Simulation summary

According to DFT-r2SCAN, Nd$_{3}$NiGaS$_{7}$ in P6$_{3}$, No. 173 has a vibrational entropy S$_{vib}$ at T = 50 K of 38 J/(mol K), a vibrational entropy S$_{vib}$ at T = 100 K of 121 J/(mol K), a vibrational entropy S$_{vib}$ at T = 200 K of 270 J/(mol K), a vibrational entropy S$_{vib}$ at T = 298 K of 374 J/(mol K), a vibrational entropy S$_{vib}$ at T = 600 K of 575 J/(mol K) and a vibrational entropy S$_{vib}$ at T = 1000 K of 726 J/(mol K). At the r2SCAN+U level, CuFeAlO$_{4}$ in P2$_{1}$, No. 4 shows a vibrational entropy S$_{vib}$ at T = 50 K of 4.2 J/(mol K), a vibrational entropy S$_{vib}$ at T = 100 K of 21.0 J/(mol K), a vibrational entropy S$_{vib}$ at T = 200 K of 68.6 J/(mol K), a vibrational entropy S$_{vib}$ at T = 298 K of 114.1 J/(mol K), a vibrational entropy S$_{vib}$ at T = 600 K of 216.3 J/(mol K) and a vibrational entropy S$_{vib}$ at T = 1000 K of 301.0 J/(mol K). At the DFT-r2SCAN level, Mg$_{4}$CdS$_{5}$ in I$\bar{4}$m2, No. 119 shows a vibrational entropy S$_{vib}$ at T = 50 K of 29 J/(mol K), a vibrational entropy S$_{vib}$ at T = 100 K of 84 J/(mol K), a vibrational entropy S$_{vib}$ at T = 200 K of 192 J/(mol K), a vibrational entropy S$_{vib}$ at T = 298 K of 275 J/(mol K), a vibrational entropy S$_{vib}$ at T = 600 K of 438 J/(mol K) and a vibrational entropy S$_{vib}$ at T = 1000 K of 563 J/(mol K). At the DFT-r2SCAN level, Mo$_{2}$N in P6$_{3}$/mmc, No. 194 shows a vibrational entropy S$_{vib}$ at T = 50 K of 2.7 J/(mol K), a vibrational entropy S$_{vib}$ at T = 100 K of 14.1 J/(mol K), a vibrational entropy S$_{vib}$ at T = 200 K of 41.4 J/(mol K), a vibrational entropy S$_{vib}$ at T = 298 K of 63.9 J/(mol K), a vibrational entropy S$_{vib}$ at T = 600 K of 110.7 J/(mol K) and a vibrational entropy S$_{vib}$ at T = 1000 K of 147.6 J/(mol K). According to DFT-r2SCAN, BaSi$_{2}$P$_{2}$ in P4$_{2}$mc, No. 105 has a vibrational entropy S$_{vib}$ at T = 50 K of 15.0 J/(mol K), a vibrational entropy S$_{vib}$ at T = 100 K of 43.5 J/(mol K), a vibrational entropy S$_{vib}$ at T = 200 K of 96.0 J/(mol K), a vibrational entropy S$_{vib}$ at T = 298 K of 136.5 J/(mol K), a vibrational entropy S$_{vib}$ at T = 600 K of 216.5 J/(mol K) and a vibrational entropy S$_{vib}$ at T = 1000 K of 278.5 J/(mol K). According to DFT-r2SCAN, BaAl$_{4}$S$_{7}$ in Pmn2$_{1}$, No. 31 has a vibrational entropy S$_{vib}$ at T = 50 K of 40 J/(mol K), a vibrational entropy S$_{vib}$ at T = 100 K of 108 J/(mol K), a vibrational entropy S$_{vib}$ at T = 200 K of 230 J/(mol K), a vibrational entropy S$_{vib}$ at T = 298 K of 325 J/(mol K), a vibrational entropy S$_{vib}$ at T = 600 K of 516 J/(mol K) and a vibrational entropy S$_{vib}$ at T = 1000 K of 665 J/(mol K). At the DFT-r2SCAN level, MgCd$_{2}$ZnO$_{4}$ in Imma, No. 74 shows a vibrational entropy S$_{vib}$ at T = 50 K of 11.2 J/(mol K), a vibrational entropy S$_{vib}$ at T = 100 K of 48.0 J/(mol K), a vibrational entropy S$_{vib}$ at T = 200 K of 126.4 J/(mol K), a vibrational entropy S$_{vib}$ at T = 298 K of 188.8 J/(mol K), a vibrational entropy S$_{vib}$ at T = 600 K of 316.8 J/(mol K) and a vibrational entropy S$_{vib}$ at T = 1000 K of 416.0 J/(mol K). According to DFT-r2SCAN, SrCaF$_{2}$ in R$\bar{3}$m, No. 166 has a vibrational entropy S$_{vib}$ at T = 50 K of 10.8 J/(mol K), a vibrational entropy S$_{vib}$ at T = 100 K of 39.2 J/(mol K), a vibrational entropy S$_{vib}$ at T = 200 K of 89.6 J/(mol K), a vibrational entropy S$_{vib}$ at T = 298 K of 125.2 J/(mol K), a vibrational entropy S$_{vib}$ at T = 600 K of 192.4 J/(mol K) and a vibrational entropy S$_{vib}$ at T = 1000 K of 242.8 J/(mol K). According to r2SCAN+rVV10, Cu$_{2}$CdGeTe$_{2}$Se$_{2}$ in Fmm2, No. 42 has a vibrational entropy S$_{vib}$ at T = 50 K of 55.2 J/(mol K), a vibrational entropy S$_{vib}$ at T = 100 K of 134.4 J/(mol K), a vibrational entropy S$_{vib}$ at T = 200 K of 249.6 J/(mol K), a vibrational entropy S$_{vib}$ at T = 298 K of 324.8 J/(mol K), a vibrational entropy S$_{vib}$ at T = 600 K of 461.6 J/(mol K) and a vibrational entropy S$_{vib}$ at T = 1000 K of 562.4 J/(mol K). At the r2SCAN+rVV10 level, CsAuO in I4/mmm shows a vibrational entropy S$_{vib}$ at T = 50 K of 27.3 J/(mol K), a vibrational entropy S$_{vib}$ at T = 100 K of 57.3 J/(mol K), a vibrational entropy S$_{vib}$ at T = 200 K of 95.4 J/(mol K), a vibrational entropy S$_{vib}$ at T = 298 K of 120.9 J/(mol K), a vibrational entropy S$_{vib}$ at T = 600 K of 169.8 J/(mol K) and a vibrational entropy S$_{vib}$ at T = 1000 K of 207.3 J/(mol K). At the DFT-r2SCAN level, CuMgP$_{4}$O$_{12}$ in C2/c, No. 15 shows a vibrational entropy S$_{vib}$ at T = 50 K of 16 J/(mol K), a vibrational entropy S$_{vib}$ at T = 100 K of 65 J/(mol K), a vibrational entropy S$_{vib}$ at T = 200 K of 175 J/(mol K), a vibrational entropy S$_{vib}$ at T = 298 K of 275 J/(mol K), a vibrational entropy S$_{vib}$ at T = 600 K of 509 J/(mol K) and a vibrational entropy S$_{vib}$ at T = 1000 K of 715 J/(mol K). At the r2SCAN+U level, Cs$_{2}$FeO$_{4}$ in Pnma, No. 62 shows a vibrational entropy S$_{vib}$ at T = 50 K of 44.8 J/(mol K), a vibrational entropy S$_{vib}$ at T = 100 K of 100.8 J/(mol K), a vibrational entropy S$_{vib}$ at T = 200 K of 178.5 J/(mol K), a vibrational entropy S$_{vib}$ at T = 298 K of 231.7 J/(mol K), a vibrational entropy S$_{vib}$ at T = 600 K of 338.8 J/(mol K) and a vibrational entropy S$_{vib}$ at T = 1000 K of 423.5 J/(mol K). According to DFT-r2SCAN, SrCaLaSbO$_{6}$ in Pc, No. 7 has a vibrational entropy S$_{vib}$ at T = 50 K of 16 J/(mol K), a vibrational entropy S$_{vib}$ at T = 100 K of 58 J/(mol K), a vibrational entropy S$_{vib}$ at T = 200 K of 147 J/(mol K), a vibrational entropy S$_{vib}$ at T = 298 K of 220 J/(mol K), a vibrational entropy S$_{vib}$ at T = 600 K of 374 J/(mol K) and a vibrational entropy S$_{vib}$ at T = 1000 K of 497 J/(mol K). At the DFT-r2SCAN level, La3Si2O8Cl in C2/c shows a vibrational entropy S$_{vib}$ at T = 50 K of 28 J/(mol K), a vibrational entropy S$_{vib}$ at T = 100 K of 90 J/(mol K), a vibrational entropy S$_{vib}$ at T = 200 K of 207 J/(mol K), a vibrational entropy S$_{vib}$ at T = 298 K of 301 J/(mol K), a vibrational entropy S$_{vib}$ at T = 600 K of 504 J/(mol K) and a vibrational entropy S$_{vib}$ at T = 1000 K of 672 J/(mol K). At the r2SCAN+rVV10 level, Cu$_{2}$MnSiTe$_{4}$ in I$\bar{4}$2m, No. 121 shows a vibrational entropy S$_{vib}$ at T = 50 K of 52.0 J/(mol K), a vibrational entropy S$_{vib}$ at T = 100 K of 127.2 J/(mol K), a vibrational entropy S$_{vib}$ at T = 200 K of 238.4 J/(mol K), a vibrational entropy S$_{vib}$ at T = 298 K of 312.0 J/(mol K), a vibrational entropy S$_{vib}$ at T = 600 K of 447.2 J/(mol K) and a vibrational entropy S$_{vib}$ at T = 1000 K of 548.0 J/(mol K). When Ni3C (hexagonal, R-3c) is measured, the standard entropy is 106 J/(mol K) (298 K). At the DFT-r2SCAN level, rhombohedral Ni$_{3}$C shows a vibrational entropy S$_{vib}$ at T = 50 K of 5.6 J/(mol K), a vibrational entropy S$_{vib}$ at T = 100 K of 25.6 J/(mol K), a vibrational entropy S$_{vib}$ at T = 200 K of 64.8 J/(mol K), a vibrational entropy S$_{vib}$ at T = 298 K of 94.8 J/(mol K), a vibrational entropy S$_{vib}$ at T = 600 K of 156.8 J/(mol K) and a vibrational entropy S$_{vib}$ at T = 1000 K of 206.0 J/(mol K). According to r2SCAN+rVV10, CsMnAs in P4/nmm, No. 129 has a vibrational entropy S$_{vib}$ at T = 50 K of 20.4 J/(mol K), a vibrational entropy S$_{vib}$ at T = 100 K of 51.9 J/(mol K), a vibrational entropy S$_{vib}$ at T = 200 K of 96.3 J/(mol K), a vibrational entropy S$_{vib}$ at T = 298 K of 124.8 J/(mol K), a vibrational entropy S$_{vib}$ at T = 600 K of 176.1 J/(mol K) and a vibrational entropy S$_{vib}$ at T = 1000 K of 213.9 J/(mol K). According to DFT-r2SCAN, VBe$_{12}$ in I4/mmm, No. 139 has a vibrational entropy S$_{vib}$ at T = 50 K of 1 J/(mol K), a vibrational entropy S$_{vib}$ at T = 100 K of 10 J/(mol K), a vibrational entropy S$_{vib}$ at T = 200 K of 61 J/(mol K), a vibrational entropy S$_{vib}$ at T = 298 K of 127 J/(mol K), a vibrational entropy S$_{vib}$ at T = 600 K of 302 J/(mol K) and a vibrational entropy S$_{vib}$ at T = 1000 K of 454 J/(mol K). At the r2SCAN+U level, selenate jarosite KFe$_{3}$(SeO$_{4}$)$_{2}$(OH)$_{6}$ shows a vibrational entropy S$_{vib}$ at T = 50 K of 29 J/(mol K), a vibrational entropy S$_{vib}$ at T = 100 K of 107 J/(mol K), a vibrational entropy S$_{vib}$ at T = 200 K of 276 J/(mol K), a vibrational entropy S$_{vib}$ at T = 298 K of 424 J/(mol K), a vibrational entropy S$_{vib}$ at T = 600 K of 759 J/(mol K) and a vibrational entropy S$_{vib}$ at T = 1000 K of 1043 J/(mol K). At the DFT-r2SCAN level, Sm3SbO7 in Cmcm shows a vibrational entropy S$_{vib}$ at T = 50 K of 21 J/(mol K), a vibrational entropy S$_{vib}$ at T = 100 K of 67 J/(mol K), a vibrational entropy S$_{vib}$ at T = 200 K of 162 J/(mol K), a vibrational entropy S$_{vib}$ at T = 298 K of 241 J/(mol K), a vibrational entropy S$_{vib}$ at T = 600 K of 409 J/(mol K) and a vibrational entropy S$_{vib}$ at T = 1000 K of 543 J/(mol K). Experiment gives AlN (wurtzite, P63mc) a standard entropy of 20 J/(mol K) (298 K). At the DFT-r2SCAN level, AlN in R3m, No. 160 shows a vibrational entropy S$_{vib}$ at T = 50 K of 0.2 J/(mol K), a vibrational entropy S$_{vib}$ at T = 100 K of 2.0 J/(mol K), a vibrational entropy S$_{vib}$ at T = 200 K of 10.0 J/(mol K), a vibrational entropy S$_{vib}$ at T = 298 K of 19.6 J/(mol K), a vibrational entropy S$_{vib}$ at T = 600 K of 45.6 J/(mol K) and a vibrational entropy S$_{vib}$ at T = 1000 K of 68.8 J/(mol K). Experimentally, Ni4B3 (Pnma) has a standard entropy of 110.1 J/(mol K) (orthorhombic, 298 K). According to DFT-r2SCAN, orthorhombic Ni$_{4}$B$_{3}$ has a vibrational entropy S$_{vib}$ at T = 50 K of 4.9 J/(mol K), a vibrational entropy S$_{vib}$ at T = 100 K of 26.6 J/(mol K), a vibrational entropy S$_{vib}$ at T = 200 K of 82.6 J/(mol K), a vibrational entropy S$_{vib}$ at T = 298 K of 130.9 J/(mol K), a vibrational entropy S$_{vib}$ at T = 600 K of 236.6 J/(mol K) and a vibrational entropy S$_{vib}$ at T = 1000 K of 321.3 J/(mol K). Measurements on CrO3 (Ama2) find a standard entropy of 72 J/(mol K) (298 K). According to r2SCAN+rVV10, CrO3 in Ama2 has a vibrational entropy S$_{vib}$ at T = 50 K of 14.0 J/(mol K), a vibrational entropy S$_{vib}$ at T = 100 K of 32.8 J/(mol K), a vibrational entropy S$_{vib}$ at T = 200 K of 65.2 J/(mol K), a vibrational entropy S$_{vib}$ at T = 298 K of 90.4 J/(mol K), a vibrational entropy S$_{vib}$ at T = 600 K of 146.0 J/(mol K) and a vibrational entropy S$_{vib}$ at T = 1000 K of 192.8 J/(mol K). At the r2SCAN+rVV10 level, GaAlSb$_{2}$ in P$\bar{4}$m2, No. 115 shows a vibrational entropy S$_{vib}$ at T = 50 K of 20.4 J/(mol K), a vibrational entropy S$_{vib}$ at T = 100 K of 52.8 J/(mol K), a vibrational entropy S$_{vib}$ at T = 200 K of 104.4 J/(mol K), a vibrational entropy S$_{vib}$ at T = 298 K of 140.0 J/(mol K), a vibrational entropy S$_{vib}$ at T = 600 K of 207.2 J/(mol K) and a vibrational entropy S$_{vib}$ at T = 1000 K of 257.6 J/(mol K). At the r2SCAN+U level, the strontium yttrium manganese oxide Sr₂YMn₃O₈ in P4/mmm shows a vibrational entropy S$_{vib}$ at T = 50 K of 17 J/(mol K), a vibrational entropy S$_{vib}$ at T = 100 K of 73 J/(mol K), a vibrational entropy S$_{vib}$ at T = 200 K of 197 J/(mol K), a vibrational entropy S$_{vib}$ at T = 298 K of 302 J/(mol K), a vibrational entropy S$_{vib}$ at T = 600 K of 522 J/(mol K) and a vibrational entropy S$_{vib}$ at T = 1000 K of 694 J/(mol K). As measured, As2O3 (P21/c) has a standard entropy of 234.3 J/(mol K) for As4O6 (monoclinic, 298.15 K). At the r2SCAN+rVV10 level, claudetite (As$_{2}$O$_{3}$) shows a vibrational entropy S$_{vib}$ at T = 50 K of 14.5 J/(mol K), a vibrational entropy S$_{vib}$ at T = 100 K of 37.0 J/(mol K), a vibrational entropy S$_{vib}$ at T = 200 K of 78.5 J/(mol K), a vibrational entropy S$_{vib}$ at T = 298 K of 113.0 J/(mol K), a vibrational entropy S$_{vib}$ at T = 600 K of 187.0 J/(mol K) and a vibrational entropy S$_{vib}$ at T = 1000 K of 247.5 J/(mol K). According to r2SCAN+rVV10, MnSnS$_{3}$ in Pnma, No. 62 has a vibrational entropy S$_{vib}$ at T = 50 K of 20.0 J/(mol K), a vibrational entropy S$_{vib}$ at T = 100 K of 53.0 J/(mol K), a vibrational entropy S$_{vib}$ at T = 200 K of 113.0 J/(mol K), a vibrational entropy S$_{vib}$ at T = 298 K of 156.5 J/(mol K), a vibrational entropy S$_{vib}$ at T = 600 K of 239.5 J/(mol K) and a vibrational entropy S$_{vib}$ at T = 1000 K of 302.5 J/(mol K). According to r2SCAN+rVV10, CsTlY$_{2}$S$_{4}$ in P$\bar{6}$m2, No. 187 has a vibrational entropy S$_{vib}$ at T = 50 K of 47.2 J/(mol K), a vibrational entropy S$_{vib}$ at T = 100 K of 115.2 J/(mol K), a vibrational entropy S$_{vib}$ at T = 200 K of 222.4 J/(mol K), a vibrational entropy S$_{vib}$ at T = 298 K of 295.2 J/(mol K), a vibrational entropy S$_{vib}$ at T = 600 K of 430.4 J/(mol K) and a vibrational entropy S$_{vib}$ at T = 1000 K of 532.0 J/(mol K). At the DFT-r2SCAN level, Rb$_{2}$Zr(IO$_{3}$)$_{6}$ in R$\bar{3}$, No. 148 shows a vibrational entropy S$_{vib}$ at T = 50 K of 92 J/(mol K), a vibrational entropy S$_{vib}$ at T = 100 K of 246 J/(mol K), a vibrational entropy S$_{vib}$ at T = 200 K of 505 J/(mol K), a vibrational entropy S$_{vib}$ at T = 298 K of 699 J/(mol K), a vibrational entropy S$_{vib}$ at T = 600 K of 1107 J/(mol K) and a vibrational entropy S$_{vib}$ at T = 1000 K of 1436 J/(mol K). According to DFT-r2SCAN, Sr$_{2}$(SO$_{3}$)(SO$_{4}$) in Cm, No. 8 has a vibrational entropy S$_{vib}$ at T = 50 K of 24 J/(mol K), a vibrational entropy S$_{vib}$ at T = 100 K of 76 J/(mol K), a vibrational entropy S$_{vib}$ at T = 200 K of 166 J/(mol K), a vibrational entropy S$_{vib}$ at T = 298 K of 236 J/(mol K), a vibrational entropy S$_{vib}$ at T = 600 K of 388 J/(mol K) and a vibrational entropy S$_{vib}$ at T = 1000 K of 517 J/(mol K). According to r2SCAN+rVV10, CdSn2F6·6H2O in P-1 has a vibrational entropy S$_{vib}$ at T = 50 K of 78 J/(mol K), a vibrational entropy S$_{vib}$ at T = 100 K of 186 J/(mol K), a vibrational entropy S$_{vib}$ at T = 200 K of 370 J/(mol K), a vibrational entropy S$_{vib}$ at T = 298 K of 513 J/(mol K), a vibrational entropy S$_{vib}$ at T = 600 K of 826 J/(mol K) and a vibrational entropy S$_{vib}$ at T = 1000 K of 1096 J/(mol K). Experiment gives BiSI (Pnma) a standard entropy of 139 J/(mol K) (at 298 K, by electromotive force measurements). According to r2SCAN+rVV10, demicheleite-(I) (BiSI) has a vibrational entropy S$_{vib}$ at T = 50 K of 29.1 J/(mol K), a vibrational entropy S$_{vib}$ at T = 100 K of 61.5 J/(mol K), a vibrational entropy S$_{vib}$ at T = 200 K of 105.0 J/(mol K), a vibrational entropy S$_{vib}$ at T = 298 K of 132.9 J/(mol K), a vibrational entropy S$_{vib}$ at T = 600 K of 183.9 J/(mol K) and a vibrational entropy S$_{vib}$ at T = 1000 K of 221.7 J/(mol K).